{"compound": "Heusler GaMnRu₂", "method": "DFT-r2SCAN", "Cp(300 K) [J/(mol K)]": 95.2, "heat capacity per unit mass at 300 K [kJ/(kg K)]": 0.291, "Cel [J/(mol K)]": 1.6}
{"compound": "α-yttrium dicarbide (YC2)", "method": "DFT-r2SCAN", "Cp(300 K) [J/(mol K)]": 57.0, "heat capacity per unit mass at 300 K [kJ/(kg K)]": 0.506, "Cel [J/(mol K)]": 0.6}
{"compound": "ZrGeSb", "space_group": "P4/nmm, No. 129", "method": "DFT-r2SCAN", "Cp(300 K) [J/(mol K)]": 73.5, "heat capacity per unit mass at 300 K [kJ/(kg K)]": 0.257, "Cel [J/(mol K)]": 0.6}
{"compound": "GaTa₂C MAX phase", "space_group": "P6₃/mmc, No. 194", "method": "DFT-r2SCAN", "Cp(300 K) [J/(mol K)]": 85.2, "heat capacity per unit mass at 300 K [kJ/(kg K)]": 0.192, "Cel [J/(mol K)]": 1.2}
{"compound": "Co₂B (dicobalt boride)", "space_group": "I4/mcm, No. 140", "method": "DFT-r2SCAN", "Cp(300 K) [J/(mol K)]": 63.6, "heat capacity per unit mass at 300 K [kJ/(kg K)]": 0.495, "Cel [J/(mol K)]": 1.2, "experiment": "heat capacity 58.98 J/(mol K) (298 K)"}
{"compound": "ScTe (scandium monotelluride)", "space_group": "P6₃/mmc, No. 194", "method": "DFT-r2SCAN", "Cp(300 K) [J/(mol K)]": 49.8, "heat capacity per unit mass at 300 K [kJ/(kg K)]": 0.289, "Cel [J/(mol K)]": 0.8}
{"compound": "stannite SnHgCu₂Se₄", "method": "DFT-r2SCAN", "Cp(300 K) [J/(mol K)]": 194.4, "heat capacity per unit mass at 300 K [kJ/(kg K)]": 0.255}
{"compound": "Mn2Al3", "space_group": "P4132", "method": "DFT-r2SCAN", "Cp(300 K) [J/(mol K)]": 116.0, "heat capacity per unit mass at 300 K [kJ/(kg K)]": 0.607, "Cel [J/(mol K)]": 1.5}
{"compound": "fcc iridium (Ir)", "method": "DFT-r2SCAN", "Cp(300 K) [J/(mol K)]": 24.9, "heat capacity per unit mass at 300 K [kJ/(kg K)]": 0.130, "Cel [J/(mol K)]": 0.7, "experiment": "heat capacity 25.1 J/(mol K) (298.15 K, evaluated compilation)"}
{"compound": "ScGe", "space_group": "Cmcm", "method": "DFT-r2SCAN", "Cp(300 K) [J/(mol K)]": 48.0, "heat capacity per unit mass at 300 K [kJ/(kg K)]": 0.408, "Cel [J/(mol K)]": 0.6}
{"compound": "θ-CuAl2", "space_group": "I4/mcm", "method": "DFT-r2SCAN", "Cp(300 K) [J/(mol K)]": 70.8, "heat capacity per unit mass at 300 K [kJ/(kg K)]": 0.602, "Cel [J/(mol K)]": 0.6, "experiment": "heat capacity 73.56 J/(mol K) (290 to 373 K, mean over 17-100 C)"}
{"compound": "InMn₃C", "space_group": "Pm3̄m, No. 221", "method": "DFT-r2SCAN", "Cp(300 K) [J/(mol K)]": 111.0, "heat capacity per unit mass at 300 K [kJ/(kg K)]": 0.381, "Cel [J/(mol K)]": 1.5}
{"compound": "FeIr3", "space_group": "Pm-3m", "method": "DFT-r2SCAN", "Cp(300 K) [J/(mol K)]": 100.0, "heat capacity per unit mass at 300 K [kJ/(kg K)]": 0.158, "Cel [J/(mol K)]": 2.8}
{"compound": "Ni₃CoSi₈", "space_group": "Pm3̄m, No. 221", "method": "DFT-r2SCAN", "Cp(300 K) [J/(mol K)]": 256, "heat capacity per unit mass at 300 K [kJ/(kg K)]": 0.557, "Cel [J/(mol K)]": 1}
{"compound": "CdCaGe", "space_group": "P6̄2m, No. 189", "method": "DFT-r2SCAN", "Cp(300 K) [J/(mol K)]": 74.1, "heat capacity per unit mass at 300 K [kJ/(kg K)]": 0.330}
{"compound": "Au₂Nb₃", "space_group": "I4/mmm, No. 139", "method": "DFT-r2SCAN", "Cp(300 K) [J/(mol K)]": 123.5, "heat capacity per unit mass at 300 K [kJ/(kg K)]": 0.184, "Cel [J/(mol K)]": 2.0}
{"compound": "CsCl-type IrY", "method": "DFT-r2SCAN", "Cp(300 K) [J/(mol K)]": 49.2, "heat capacity per unit mass at 300 K [kJ/(kg K)]": 0.175, "Cel [J/(mol K)]": 0.6}
{"compound": "Sc2AsTe", "space_group": "P63/mmc", "method": "DFT-r2SCAN", "Cp(300 K) [J/(mol K)]": 96.8, "heat capacity per unit mass at 300 K [kJ/(kg K)]": 0.332, "Cel [J/(mol K)]": 1.6}
{"compound": "ZrCuSi", "space_group": "Pnma", "method": "DFT-r2SCAN", "Cp(300 K) [J/(mol K)]": 69.6, "heat capacity per unit mass at 300 K [kJ/(kg K)]": 0.381, "Cel [J/(mol K)]": 0.9}
{"compound": "B2 NiGa", "space_group": "Pm-3m", "method": "DFT-r2SCAN", "Cp(300 K) [J/(mol K)]": 50.0, "heat capacity per unit mass at 300 K [kJ/(kg K)]": 0.389, "Cel [J/(mol K)]": 0.6}
{"compound": "MoN (molybdenum mononitride)", "space_group": "P6₃/mmc, No. 194", "method": "DFT-r2SCAN", "Cp(300 K) [J/(mol K)]": 39.4, "heat capacity per unit mass at 300 K [kJ/(kg K)]": 0.358, "Cel [J/(mol K)]": 0.6}
{"compound": "Chevrel-phase Mo₃Te₄", "method": "DFT-r2SCAN", "Cp(300 K) [J/(mol K)]": 170.1, "heat capacity per unit mass at 300 K [kJ/(kg K)]": 0.213, "Cel [J/(mol K)]": 2.1}
{"compound": "IrFe₁₅", "space_group": "Pm3̄m, No. 221", "method": "DFT-r2SCAN", "Cp(300 K) [J/(mol K)]": 379, "heat capacity per unit mass at 300 K [kJ/(kg K)]": 0.368, "Cel [J/(mol K)]": 8}
{"compound": "Co₂₁Ge₂B₆", "space_group": "Fm3̄m, No. 225", "method": "DFT-r2SCAN", "Cp(300 K) [J/(mol K)]": 652, "heat capacity per unit mass at 300 K [kJ/(kg K)]": 0.450, "Cel [J/(mol K)]": 20}